{"compound": "AlTi2B2", "space_group": "P-6m2", "system": "temperature: 1200", "method": "PET-MAD, by classical dynamics at 300 K", "linear thermal expansion at 300 K in dynamics under a universal potential [10⁻⁶/K]": 11.5}
{"compound": "HgZn2S3", "space_group": "P3m1", "method": "PET-OMAD-S (machine-learned potential)", "bulk modulus [GPa]": 68}
{"compound": "CuMoO4", "space_group": "P42/m", "method": "DFT-r2SCAN", "volume [Å³/atom]": 22.8, "experiment": "CuMoO4 (P-1): volume = 12.68 Å³/atom (diffraction)"}
{"compound": "low-temperature tetragonal NiPr2O4", "method": "r2SCAN+U", "remark": "4f moments left out", "largest atomic moment [μB]": 1.61, "magnetisation [T]": 0.00, "lead of parallel spins over the best other order [meV per magnetic atom]": -121}
{"compound": "LaSI", "space_group": "P63mc", "method": "DFT-HSE06", "theoretical least direct gap [eV]": 3.91}
{"compound": "VSrTe3", "space_group": "P63/mmc", "method": "DFT-PBE", "largest atomic moment [μB]": 1.59, "magnetisation [T]": 0.09, "size of the spin polarisation at Fermi level [%]": 30, "lead of parallel spins over the best other order [meV per magnetic atom]": 41}
{"compound": "GeSnSSe", "space_group": "R3m", "method": "DFT-PBEsol", "shear modulus (Hill average) [GPa]": 30.37, "Young's modulus (Hill average) [GPa]": 75.55, "elastic constant C11 [GPa]": 104.4, "elastic constant C12 [GPa]": 25.79, "elastic constant C13 [GPa]": 34.13, "elastic constant C33 [GPa]": 58.31}
{"compound": "Au3AsSe3", "space_group": "R3c", "method": "r2SCAN+D4", "density [g/cm³]": 9.05, "energy above competing phases [meV/atom]": 40}
{"compound": "BaLa2O4", "space_group": "Fd-3m", "method": "DFT-HSE06", "theoretical least direct gap [eV]": 4.84}
{"compound": "Li2Mg2Mn3As4", "space_group": "I-42m", "system": "double counting: following, kelvin: 600", "method": "PBEsol+DMFT at 600 K, paramagnetic", "paramagnet's gap by DMFT [eV]": 1.5, "paramagnet's largest lasting local moment along one axis by DMFT [μB]": 4.7, "largest instantaneous local moment along one axis by DMFT [μB]": 4.74}
{"compound": "Mn4FeNi5", "space_group": "P4/m", "method": "DFT-r2SCAN", "volume [Å³/atom]": 12.3}
{"compound": "MnRa2O4", "space_group": "Fmm2", "method": "DFT-HSE06", "energy of formation [eV/atom]": -2.20}
{"compound": "Pb9AgCs3", "space_group": "P-62m", "method": "DFT-r2SCAN", "density [g/cm³]": 6.84, "energy above competing phases [meV/atom]": 77, "cohesive energy [eV/atom]": 2.50, "states at Fermi level [per eV per atom]": 0.15}
{"compound": "IrRh2Ce", "space_group": "P4/mmm", "method": "DFT-PBE", "density [g/cm³]": 13.28, "energy above competing phases [meV/atom]": 27, "cohesive energy [eV/atom]": 6.37, "states at Fermi level [per eV per atom]": 0.79}
{"compound": "TaSTe", "space_group": "R3m", "system": "two-dimensional structure, 2 monolayers", "method": "PBE+D3(BJ)", "cleavage energy [J/m2]": 0.64}
{"compound": "SrBa3", "space_group": "Fm-3m", "method": "DFT-PBE", "density of states within about 0.2 eV of the Fermi level [states/eV per atom]": 1.433, "mean Fermi velocity [10⁵ m/s]": 2.680}
{"compound": "TlC2O2", "space_group": "C2/m", "method": "HSE06, on the structure from r2SCAN, of the electrons alone, at long wavelengths", "birefringence in HSE06": 0.338, "refractive index in HSE06": 1.754}
{"compound": "Pb4Te3Se", "space_group": "Pm-3m", "method": "DFT-HSE06", "theoretical band gap [eV]": 0.43}
{"compound": "Mg2Si", "space_group": "Fm-3m", "method": "PET-MAD-S 1.6 (machine-learned potential)", "volume [Å³/atom]": 21.1, "experiment": "volume = 21.34 Å³/atom (diffraction)"}
{"compound": "hessite (Ag2Te)", "system": "ISPIN = 1", "method": "r2SCAN+rVV10", "shear modulus [GPa]": 12.4, "Young's modulus [GPa]": 34.3}
{"compound": "HfSSe", "space_group": "C2/m", "system": "sheet, 2 layers", "method": "r2SCAN+D3(BJ)", "cleavage energy [J/m2]": 0.34}
{"compound": "CsRuAs2O8", "space_group": "C2/m", "method": "DFT-r2SCAN", "energy of formation [eV/atom]": -1.35}
{"compound": "MnO3H3", "space_group": "Cc", "system": "double counting: following, kelvin: 600", "method": "PBEsol+DMFT at 600 K, paramagnetic", "paramagnet's gap by DMFT [eV]": 1.7, "paramagnet's largest lasting local moment along one axis by DMFT [μB]": 3.9, "largest instantaneous local moment along one axis by DMFT [μB]": 4.00}
{"compound": "AlGaO3", "space_group": "R3c", "method": "optB88-vdW", "volume [Å³/atom]": 9.4}
{"compound": "CaSrH2Br2", "space_group": "P4mm", "method": "DFT-r2SCAN", "density [g/cm³]": 3.87, "cohesive energy [eV/atom]": 3.42}
{"compound": "zinc-blende AlP", "space_group": "F-43m", "system": "+1.6% biaxial strain in the (110) plane", "method": "GW (G0W0@LDA)", "theoretical smallest direct gap [eV]": 3.617, "experiment": "unstrained AlP (F-43m): smallest direct gap = 3.6 eV (298 K)"}
{"compound": "Li4NiFe3O8", "space_group": "Cm", "method": "r2SCAN+U", "density [g/cm³]": 3.66, "energy above competing phases [meV/atom]": 55}
{"compound": "ZrPt4", "space_group": "I4/m", "method": "DFT-PBE", "theoretical band gap [eV]": 0.00}
{"compound": "GaNi", "space_group": "P6/mmm", "method": "PBEsol with the coupling to phonons", "Sommerfeld coefficient γ [mJ/(mol K²)]": 2.13}
{"compound": "Ca3Zn2As2H4", "space_group": "R-3m", "method": "DFT-r2SCAN", "energy of formation [eV/atom]": -0.70}
{"compound": "GeSi3", "space_group": "Fmm2", "method": "RPBE", "theoretical smallest direct gap [eV]": 0.491}
{"compound": "marcasite-type RuP2", "method": "HSEsol", "theoretical band gap [eV]": 1.06, "experiment": "optical gap = 1.0 eV (298 K, approximate, sintered sample, diffuse reflectance)"}